Measurements on Gd2ZnTiO6 (P21/c) find a band gap of 3.8 eV (powder, diffuse reflectance).
Q: What does hybrid DFT (HSE06) give for double perovskite Gd$_{2}$ZnTiO$_{6}$?
A: The calculated direct gap E$_{g}$^dir is 4.80 eV and the calculated fundamental gap including spin–orbit effects is 4.79 eV.

Task: estimate the hybrid DFT (HSE06) result for Pb$_{2}$IrF$_{8}$ (lead iridium fluoride) in C2/m.
Answer: calculated direct gap E$_{g}$^dir 1.97 eV

Task: estimate the hybrid DFT (HSE06) result for Cs$_{2}$Cd$_{2}$Po$_{2}$S in C2/m.
Answer: calculated direct gap E$_{g}$^dir 1.81 eV, calculated fundamental gap including spin–orbit effects 1.19 eV and calculated direct band gap with SOC 1.19 eV

Q: What does GW (G₀W₀@r2SCAN) give for AgPbOBr in P4/nmm?
A: The calculated direct gap E$_{g}$^dir is 1.52 eV, the QP weight at the VBM is 0.74 and the QP renormalization factor Z$_{CBM}$ is 0.80.

Task: estimate the hybrid DFT (HSE06) result for MoNF3 in P-1.
Answer: calculated direct gap E$_{g}$^dir 3.79 eV and calculated fundamental gap including spin–orbit effects 3.76 eV

Q: What does r2SCAN+rVV10 give for K3Ce2AcSe6 in C2/m?
A: The calculated direct gap E$_{g}$^dir is 1.08 eV and the calculated fundamental gap including spin–orbit effects is 1.02 eV.

Q: What does hybrid DFT (HSE06) give for Nd(NO$_{3}$)(SO$_{4}$)·3H$_{2}$O in P2$_{1}$/m (remark: 4f levels left out)?
A: The calculated direct gap E$_{g}$^dir is 5.30 eV.

Q: What does hybrid DFT (HSE06) give for Li$_{2}$PuMo$_{2}$O$_{10}$ (lithium plutonium molybdenum oxide) in P$\bar{1}$?
A: The calculated direct gap E$_{g}$^dir is 3.44 eV.

Q: What does hybrid DFT (HSE06) give for C$_{13}$H$_{10}$BrNO$_{2}$ in P$\bar{1}$?
A: The calculated direct gap E$_{g}$^dir is 3.01 eV and the calculated fundamental gap including spin–orbit effects is 2.95 eV.

Task: estimate the DFT (r2SCAN) result for Li$_{3}$RuO$_{4}$ (lithium ruthenium oxide) in P2/c.
Answer: calculated direct gap E$_{g}$^dir 1.51 eV

Task: estimate the HSE06+D3 result for (C$_{4}$H$_{4}$N$_{2}$)(As$_{4}$O$_{6}$)$_{2}$ in C2/m.
Answer: calculated direct gap E$_{g}$^dir 4.31 eV, density 3.16 g/cm³ and energy above the lowest-energy combination of other phases 153 meV/atom

Task: estimate the HSE06, corrected for spin-orbit coupling result for double perovskite tricalcium tungstate.
Answer: calculated direct gap E$_{g}$^dir 4.90 eV

Q: What does r2SCAN+rVV10 give for (NH4)2Mg3(SO4)3(OH)2·2H2O in Cmc21?
A: The calculated direct gap E$_{g}$^dir is 5.92 eV.

Q: What does r2SCANh give for Mg$_{3}$Be$_{7}$H$_{20}$ (magnesium beryllium hydride) in P2$_{1}$?
A: The calculated direct gap E$_{g}$^dir is 5.45 eV, the density is 1.03 g/cm³ and the energy above the lowest-energy combination of other phases is 9 meV/atom.

Q: What does DFT (r2SCAN) give for CaAg$_{6}$F$_{8}$ (calcium silver fluoride) in R$\bar{3}$?
A: The calculated direct gap E$_{g}$^dir is 1.17 eV.

In the lab, NiNb2O6 (columbite-type orthorhombic, Pbcn) shows a band gap of 2.2 eV.
Q: What does hybrid DFT (HSE06) give for nickel niobate (NiNb$_{2}$O$_{6}$) in P4$_{2}$/mnm?
A: The calculated direct gap E$_{g}$^dir is 3.64 eV.

Q: What does hybrid DFT (HSE06) give for CsRbGd2O4 in P-6m2?
A: The calculated direct gap E$_{g}$^dir is 4.49 eV.

Q: What does hybrid DFT (HSE06) give for Ca$_{3}$Ga$_{4}$O$_{9}$ (calcium gallium oxide) in Cmm2?
A: The calculated direct gap E$_{g}$^dir is 4.43 eV and the calculated fundamental gap including spin–orbit effects is 4.43 eV.

Q: What does GW (G₀W₀@r2SCAN) give for CsNbF6 in R-3?
A: The calculated direct gap E$_{g}$^dir is 10.03 eV, the QP weight at the VBM is 0.77, the QP renormalization factor Z$_{CBM}$ is 0.83, the calculated fundamental gap including spin–orbit effects is 9.98 eV and the calculated direct band gap with SOC is 10.00 eV.

Q: What does hybrid DFT (HSE06) give for GeTa$_{3}$(PO$_{4}$)$_{6}$ in R3?
A: The calculated direct gap E$_{g}$^dir is 0.73 eV.

Q: What does hybrid DFT (HSE06) give for C7H5BrClNO2 in P1?
A: The calculated direct gap E$_{g}$^dir is 4.40 eV and the calculated fundamental gap including spin–orbit effects is 4.39 eV.

Q: What does hybrid DFT (HSE06) give for ordered K$_{0.5}$Na$_{0.5}$C in Pnma?
A: The calculated direct gap E$_{g}$^dir is 5.55 eV and the calculated fundamental gap including spin–orbit effects is 5.47 eV.

Q: What does r2SCAN+rVV10 give for SrBi$_{2}$O$_{6}$ (strontium bismuth oxide) in P$\bar{3}$1m?
A: The calculated direct gap E$_{g}$^dir is 2.02 eV.

Q: What does hybrid DFT (HSE06) give for Cd$_{2}$SiTe$_{4}$ in I$\bar{4}$2m?
A: The calculated direct gap E$_{g}$^dir is 2.44 eV, the calculated fundamental gap including spin–orbit effects is 2.13 eV and the calculated direct band gap with SOC is 2.14 eV.

Task: estimate the hybrid DFT (HSE06) result for low-temperature lawsonite CaAl$_{2}$Si$_{2}$O$_{7}$(OH)$_{2}$·H$_{2}$O in Pna2$_{1}$.
Answer: calculated direct gap E$_{g}$^dir 7.13 eV and calculated fundamental gap including spin–orbit effects 7.13 eV

Q: What does hybrid DFT (HSE06) give for BaNiCr$_{2}$O$_{8}$ (barium nickel chromium oxide) in R$\bar{3}$?
A: The calculated direct gap E$_{g}$^dir is 3.75 eV.

Task: estimate the hybrid DFT (HSE06) result for α-zirconium sulfate.
Answer: calculated direct gap E$_{g}$^dir 5.51 eV and calculated fundamental gap including spin–orbit effects 5.49 eV

Q: What does hybrid DFT (HSE06) give for PuVO$_{3}$ (plutonium vanadium oxide) in P$\bar{1}$?
A: The calculated direct gap E$_{g}$^dir is 2.53 eV.

Q: What does hybrid DFT (HSE06) give for SrNdGaGeO$_{6}$ in P$\bar{1}$ (remark: 4f levels left out)?
A: The calculated direct gap E$_{g}$^dir is 4.33 eV.

Task: estimate the hybrid DFT (HSE06) result for Pm2SiO4Se in Pbcm (remark: 4f levels left out).
Answer: calculated direct gap E$_{g}$^dir 3.69 eV

Q: What does hybrid DFT (HSE06) give for C16H12F4N2 in P21/c?
A: The calculated direct gap E$_{g}$^dir is 4.23 eV and the calculated fundamental gap including spin–orbit effects is 4.22 eV.

Q: What does HSE06+D3 give for tetragonal HgBeTe2 in I-42d?
A: The calculated direct gap E$_{g}$^dir is 1.91 eV, the calculated fundamental gap including spin–orbit effects is 1.61 eV, the density is 7.29 g/cm³ and the energy above the lowest-energy combination of other phases is 11 meV/atom.